First-principles data

NiHf<sub>2</sub>N<sub>2</sub> [I4/mmm]
functional: r²SCAN
bulk modulus: 258 GPa

Sc<sub>12</sub>Co<sub>6</sub>Al [Im-3]
functional: r²SCAN
bulk modulus: 75 GPa

TbFe6Sn6 [Cmcm]
functional: r²SCAN
bulk modulus: 105 GPa

Sr<sub>3</sub>Co<sub>2</sub>O<sub>5</sub>Cl<sub>2</sub> [Imm2]
functional: r2SCAN+U
bulk modulus: 71 GPa

Y-124 (Y-124)
functional: HSE06+D3, Reuss's bound, as under hydrostatic pressure
bulk modulus: 118 GPa
experiment: bulk modulus 120 GPa (adiabatic)

Ca<sub>3</sub>Te<sub>2</sub>Se [Immm]
functional: r2SCAN+rVV10
bulk modulus: 45 GPa

CdGa<sub>2</sub>SnN<sub>4</sub> [Pmn2<sub>1</sub>]
functional: r²SCAN
bulk modulus: 162 GPa

Ta<sub>2</sub>CrRu [P4/mmm]
functional: PBEsol
bulk modulus: 262 GPa

CsLiBaP<sub>2</sub>O<sub>7</sub> [P2<sub>1</sub>/c]
functional: r²SCAN
bulk modulus: 37 GPa

Sr<sub>2</sub>CaZn<sub>6</sub> [P6/mmm]
functional: r²SCAN
bulk modulus: 40 GPa

Mn3Ta2Se8 [Pbam]
functional: r²SCAN
bulk modulus: 25 GPa

ErInTe2 [R-3m]
functional: r2SCAN+rVV10
bulk modulus: 35 GPa

Ba<sub>2</sub>MnTiO<sub>6</sub> [R-3m]
functional: r2SCAN+U
bulk modulus: 140 GPa

Ce2RhIn8 [P4/mmm]
functional: r²SCAN
bulk modulus: 66 GPa
experiment: bulk modulus 71.4 GPa (tetragonal Ho2CoGa8 type, powder, 295 K, high-pressure x-ray diffraction)

MgY2Zn [P4/mmm]
functional: HSE06
bulk modulus: 49 GPa

Ca<sub>2</sub>Ag<sub>5</sub>Zn<sub>2</sub> [P4/mmm]
functional: r²SCAN
bulk modulus: 64 GPa

GaAlTe<sub>3</sub> [Cc]
functional: r2SCAN+rVV10
bulk modulus: 31 GPa

Ag<sub>2</sub>CdSiS<sub>2</sub>Se<sub>2</sub> [Fmm2]
functional: PET-OMAD-S (machine-learned potential)
bulk modulus: 61 GPa

Zr3Mn2Pt [P4/mmm]
functional: r²SCAN
bulk modulus: 92 GPa

TlMgScCl<sub>6</sub> [P-31c]
functional: r2SCAN+rVV10
bulk modulus: 22 GPa

Ce<sub>2</sub>SiO<sub>4</sub>Te [Pbcm]
functional: r2SCAN+U
bulk modulus: 110 GPa

BaSrInNbO<sub>6</sub> [F-43m]
functional: r²SCAN
bulk modulus: 159 GPa

Ca<sub>2</sub>FeAl<sub>2</sub>Si<sub>4</sub>BO<sub>16</sub> [P-1]
functional: r2SCAN+U
bulk modulus: 127 GPa

Sr<sub>4</sub>RhCuZn<sub>2</sub> [P-6m2]
functional: r2SCAN+rVV10
bulk modulus: 26 GPa